DFT results

r2SCAN meta-GGA predicts that Mg₃Pt₃Al [Cmmm] has a nearest-neighbour bond length d(Pt–Al) of 2.55 Å and a nearest-neighbour bond length d(Mg–Pt) of 2.67 Å.

r2SCAN+rVV10 predicts that RbKTl2I4 [P2/m] has a calculated minimum vertical gap between the valence and conduction bands of 3.35 eV and a calculated band gap in the presence of spin-orbit coupling of 2.97 eV.

r2SCAN+rVV10 and r2SCAN gives KNdTe₂ [R3̄m] an average LO phonon energy of 20 meV.

r2SCAN meta-GGA predicts that Hf₂NiSn [P2₁/m] has a reflectance (λ = 450 nm) of 40 %, a reflectance (λ = 550 nm) of 40 %, a reflectance (λ = 633 nm) of 47 % and a reflectance (λ = 650 nm) of 48 %.

r2SCAN meta-GGA gives TaV2InC2 [P63/mmc] an average Ta Bader charge of 1.88 e, an average V Bader charge of 1.19 e, an average In Bader charge of -0.48 e and an average C Bader charge of -1.90 e.

BEEF-vdW predicts that Ir₄PdAuZn₆ [I4/mmm] (remark: doubtful: it includes the strain energy of another functional's geometry) has an enthalpy of formation of -0.21 eV per atom.

r2SCAN+D3(BJ) gives Hf₂TiTe₆ [P3̄m1] (-1% biaxial strain in the (0001) plane) a strain perpendicular to the (0001) plane of 0.506 %.

r2SCAN meta-GGA predicts that TiV₅Pd₂ [P4̄m2] has a number of electrons in occupied 3d states per Ti atom of 3.0, a Ti 3d-band center vs. EF (occupied states) of -1.67 eV, a number of electrons in occupied 3d states per V atom of 3.9, a V 3d-band center vs. EF (occupied states) of -1.51 eV, a number of electrons in occupied 4d states per Pd atom of 9.1 and a Pd 4d-band center vs. EF (occupied states) of -4.35 eV.

r2SCAN meta-GGA gives BaNbF₆ [R3̄m] a site-averaged Nb spin moment (incl. induced contributions) of 1 Bohr magnetons.

r2SCAN meta-GGA predicts that the (101) facet of TiRh [P4/mmm] has a work function Φ of 4.27 eV.

r2SCAN meta-GGA predicts that ZnO [R3m] has an energy above the hull (EAH) of 0.0 meV/atom, a cohesive energy of 3.79 eV per atom and a crystallographic density Dx of 5.73 g/cm^3. Measurements on ZnO (hexagonal, P63mc) find a cohesive energy of 3.7563 eV per atom (0 K). Measurements on ZnO (zincite, P63mc) find a density of 5.7 g/cm³.

r2SCAN+rVV10 gives BaIn₂Te₄ [Cccm] an energy above the hull (EAH) of 0.0 meV/atom, a cohesive energy of 3.46 eV per atom, a crystallographic density Dx of 5.51 g/cm^3 and a heat of formation with spin-orbit effects included of -0.954 eV per atom.

r2SCAN meta-GGA gives the (100) surface of HoTl3 [Pm-3m] (ending in half a plane of Tl over HoTl) a work function Φ of 3.98 eV.

r2SCAN meta-GGA predicts that SrAu₆Ge₃ [R3] has a volume of 21.5 A^3/atom.

HSE06 hybrid DFT predicts that Ba₄CaCo₂N₄ [P2₁/c] has a calculated band gap of 0.94 eV.

r2SCAN + SOC gives LaTiAsO2 [Cmcm] (remark: The undoped crystal's own electrons and holes change the coefficient by 10 μV/K or more up to 10¹⁹ per cm³ at 300 K, up to 10²⁰ at 600 K and up to 10²⁰ at 900 K, and the second set's often at heavier doping and lower temperature too. Those values, of which some even have their sign reversed, hang on the overlap, and on giving electrons and holes the same relaxation time. r2SCAN can close a real gap. HSE06 gives these bands a gap of 0.04 eV) an intrinsic Seebeck coefficient along the a axis at 300 K of -77 μV K⁻¹, an intrinsic Seebeck coefficient along the a axis at 600 K of -86 μV K⁻¹, an intrinsic Seebeck coefficient along the a axis at 900 K of -75 μV K⁻¹, an intrinsic b-axis thermopower at 300 K of 32 μV K⁻¹, an intrinsic b-axis thermopower at 600 K of 20 μV K⁻¹ and an intrinsic b-axis thermopower at 900 K of 21 μV K⁻¹.

r2SCAN shifted to the HSE06 gap gives orthorhombic Pr₂SiO₄Te an index of refraction for a-polarized light (589 nm) of 2.50, a refractive index at 589 nm for light polarized along b of 2.52 and a refractive index at 589 nm for light polarized along c of 2.46.

r2SCAN+rVV10 gives Cs₂P₂Se₆ [Immm] an enthalpy of formation of -0.67 eV per atom.

r2SCAN meta-GGA predicts that VMoB₂ [Amm2] has an Im ε_inter at ħω = 0.5 eV of 58, an Im ε_inter at ħω = 0.75 eV of 40, an Im ε_inter at ħω = 1 eV of 30, an Im ε_inter at ħω = 1.25 eV of 32, an Im ε_inter at ħω = 1.5 eV of 25 and an Im ε_inter at ħω = 2 eV of 20.

optB88-vdW gives fluorite-type PtSn₂ (+1% biaxial strain in the (111) plane) a volume of 24.5 A^3/atom. As measured, unstrained PtSn2 (Fm-3m) has a volume of 22.19 Å³/atom (diffraction).

r2SCAN meta-GGA predicts that Sc₂Hf₄AsP [Amm2] (1 + 1 superlattice) has a volume of 20.0 A^3/atom.

r2SCAN meta-GGA gives Hf₄AsN₄Te [Cmmm] a net spin moment of 0.00 μB per atom.

r2SCAN meta-GGA predicts that Ti₆ZnSb [Pm3̄] has a volume of 17.0 A^3/atom.

r2SCAN meta-GGA gives LaYIr2Ga4 [Amm2] a reflection dip wavelength λ_dip of 460 nm and a dip reflectivity R_dip of 45 %.